Compound & Symmetry & Case & Theory & Remark & Result & experiment \\
\hline
bcc iron & Im-3m & - & MVS & - & density of states within about 0.2 eV of the Fermi energy 0.619 states/eV per atom; Fermi velocity averaged over the Fermi surface 5.051 10⁵ m/s; spin polarization near E$_{F}$ -63.02 %; largest atomic spin magnetic moment 2.677 μ_B & ordered moment 2.2 μB (bcc, for Fe, 0 K, neutron diffraction) \\
Cu5Sn & F-43m & - & r2SCAN & - & Im ε$_{inter}$ at ħω = 0.5 eV 126; Im ε$_{inter}$ at ħω = 0.75 eV 34; Im ε$_{inter}$ at ħω = 1 eV 14; Im ε$_{inter}$ at ħω = 1.25 eV 8.0; Im ε$_{inter}$ at ħω = 1.5 eV 13; Im ε$_{inter}$ at ħω = 2 eV 17 & - \\
Hg$_{2}$PoSe (001) surface & P2/m & - & r²SCAN+rVV10 & - & surface formation energy 0.22 J m⁻² & - \\
Rb2ZnTe2 & Ibam & - & r2SCAN & - & heat of formation -1.05 eV/atom & - \\
SrGaSi & Pmmm & - & r2SCAN & - & CIELAB lightness L* 66; CIE a* -3; CIE b* -11; CIELAB chroma C* 12 & - \\
Fd-3m LaRh2(110) on F-43m AlP(110) & - & - & r²SCAN+rVV10 & this method failed a lab check: work of separation & work of interfacial separation 2.44 J m⁻² & - \\
Sr4MgNb3O12 & Im-3m & - & r2SCAN & - & unscreened free-carrier plasma energy ħω_p 2.18 eV; lowest plasmon energy 1.05 eV; above-plasmon transparency window width 2.72 eV; solar absorptance of an opaque sample 80 %; visible light transmittance of a 10 nm film 96 %; average interband dielectric loss factor ε″ over the 800–2500 nm band 0.08 & - \\
film of PbZrO$_{3}$(001) [Pbam] on CdSnAs$_{2}$(100) [I-42d] & - & - & r²SCAN+rVV10 with HSE06 band edges & - & valence-band offset (film minus the substrate) -1.43 eV; conduction-band offset (film minus the substrate) 1.91 eV & - \\
RbZnInO$_{3}$ & P2$_{1}$/m & - & r2SCAN & - & minimum zinc–oxygen bond distance d$_{min}$ 1.93 Å; minimum indium–oxygen bond distance d$_{min}$ 2.12 Å; minimum rubidium–oxygen bond distance d$_{min}$ 2.90 Å & - \\
Sr$_{4}$As$_{2}$O & I4/mmm & substitutional N impurity at the O site & r²SCAN+rVV10 with HSE06 band edges & further charges may be stable & no-phonon line energy for electron trapping by the defect in charge state 0 1.38 eV; structural relaxation energy after a defect of charge 0 captures an electron 0.32 eV; average vibrational quantum for electron capture by a centre of charge 0 24 meV; lower bound on the electron–phonon coupling strength (Huang–Rhys S) for electron capture at defect charge 0 13.4; classical CC-diagram barrier to nonradiative electron trapping by a defect of charge 0 0.89 eV; vertical emission energy for radiative electron capture by the 0 state 1.07 eV & - \\
zinc-blende aluminum arsenide & - & complex of the H interstitial and a substitutional Te impurity at the As site & HSE06 & - & binding energy of the complex (Te$_\text{As}^{+1}$ + H$_\text{i}^{-1}$ → (Te$_\text{As}$–H$_\text{i}$)$^{0}$, energy cost of separating the pair) 0.79 eV & - \\
ErAgSi & P-62m & - & r2SCAN & - & elastic constant C$_{11}$ 171 GPa; elastic constant C$_{12}$ 53.2 GPa; elastic constant C$_{13}$ 68.3 GPa; elastic constant C$_{33}$ 176 GPa; elastic constant C$_{44}$ 74.5 GPa & - \\
RbGdCuS$_{3}$ & Cmcm & - & r²SCAN+rVV10 & - & average Bader volume of Rb 26.9 Å^3; average Bader volume of Gd 16.2 Å^3; average Bader volume of Cu 13.1 Å^3; average Bader volume of S 30.7 Å^3 & - \\
orthorhombic YbSb2S4 (100) surface & No. 62 & S-terminated, with YbS and Sb beneath & r2SCAN & - & tensile surface stress τ averaged over in-plane directions 0.3 N/m & - \\
LaMn$_{3}$Ge$_{2}$ & P6$_{3}$/mmc & - & r2SCAN & metallic, and in good metals electrons carry most of the heat & bulk-to-shear modulus ratio 2.19; speed of sound (longitudinal) 4.29 km s⁻¹; sound velocity v$_{T}$ (shear mode) 2.29 km s⁻¹; Debye velocity 2.55 km s⁻¹; θ$_{Debye}$ 284 K; minimum lattice thermal conductivity κ$_{min}$ 0.69 W/m·K & - \\
AcMg$_{2}$Al$_{2}$ & I4/mmm & - & PBEsol & - & heat of formation -0.23 eV/atom & - \\
Rb3YBi2S6 & C2/m & - & HSE06 & - & calculated energy band gap 2.75 eV & - \\
HfIrCoIn (110) surface & F-43m & film thickness 4.5 Å & PBEsol & - & calculated energy band gap 0.00 eV & - \\
Al$_{2}$VO$_{4}$(OH)$_{3}$ & C2/m & - & HSE06 & - & calculated energy band gap 5.19 eV & - \\
TiC(100) [Fm-3m] with a CuAl$_{2}$(211) [I4/mcm] overlayer & - & - & r²SCAN+rVV10 & - & work of interfacial separation 2.43 J m⁻²; minimum interfacial distance 1.93 Å; contact potential V$_{c}$ -0.433 eV & - \\
RhPt6Au & C2/m & - & r2SCAN & - & ρ × λ (worst axis) 9.08 ×10⁻¹⁶ Ω m²; transport spin polarization P$_{t}$ 22 % & - \\
La$_{6}$YAg$_{2}$ & C2/m & - & r2SCAN & - & elastic constant C$_{11}$ 52.8 GPa; elastic constant C$_{12}$ 22.6 GPa; elastic constant C$_{13}$ 23.3 GPa; elastic constant C$_{22}$ 58.0 GPa; elastic constant C$_{23}$ 22.3 GPa; elastic constant C$_{33}$ 55.9 GPa & - \\
Hf3Nb3Al2 & Pmmm & - & r2SCAN & - & Bader partial charge averaged over Hf sites 0.73 e; Bader partial charge averaged over Nb sites -0.26 e; Bader partial charge averaged over Al sites -0.71 e & - \\
CaHf(BO3)2 & R-3 & electrons & HSE06 with spin–orbit coupling & - & Seebeck coefficient S at T = 900 K and doping concentration 1e+18 cm⁻³ -778 uV/K; Seebeck coefficient S at T = 900 K and doping concentration 1e+19 cm⁻³ -580 uV/K; Seebeck coefficient S at T = 900 K and doping concentration 1e+20 cm⁻³ -382 uV/K; Seebeck coefficient S at T = 900 K and doping concentration 1e+21 cm⁻³ -187 uV/K & - \\
AgInAt4 & I-4 & - & HSE06 & - & calculated energy band gap 2.15 eV & - \\
ordered Mg$_{0.5}$Zn$_{3.5}$PdO$_{5}$ & Pmm2 & - & r2SCAN & - & heat of formation -1.52 eV/atom & - \\
rock-salt hafnium nitride & Fm-3m & under +1.8% shear between [110] and [001] & r2SCAN & doubtful: the differences between the cells may be largely numerical noise or rounding & Drude ħω_p (rms average over x, y and z) 9.270 eV; ⟨ρλ⟩ (orientational average) 6.700 10⁻¹⁶ Ω m² & HfN (Fm-3m): plasma energy 7.3 eV (film, 295 K, Drude-Lorentz fit to published optical spectra) \\
tetragonal scheelite BiVO4 & I41/a & - & GW (G₀W₀@r²SCAN) & - & calculated energy band gap 3.50 eV & - \\
HfNF & P2$_{1}$/c & - & r2SCAN & - & per-axis rms displacement of Hf atoms from equilibrium at 0 K 0.027 Å; per-axis rms displacement of N atoms from equilibrium at 0 K 0.049 Å; per-axis rms displacement of F atoms from equilibrium at 0 K 0.064 Å & - \\
K$_{2}$MgGeS$_{4}$ & C2 & substitutional Si impurity at the Ge site, substituted fraction x = 1/4 & vdW-DF2 & - & calculated widest gap in the density of states around E$_{F}$ 2.992 eV; calculated energy gap between occupied and unoccupied states 2.992 eV & - \\
Ca$_{3}$Al$_{2}$As$_{4}$ & C2/c & - & r2SCAN & - & energy spacing of the two uppermost valence bands 0.41 eV & - \\
ZnSn$_{0.875}$Si$_{0.125}$P$_{2}$ & I-42d & disordered solid solution & r2SCAN & - & heat of formation -0.28 eV/atom & - \\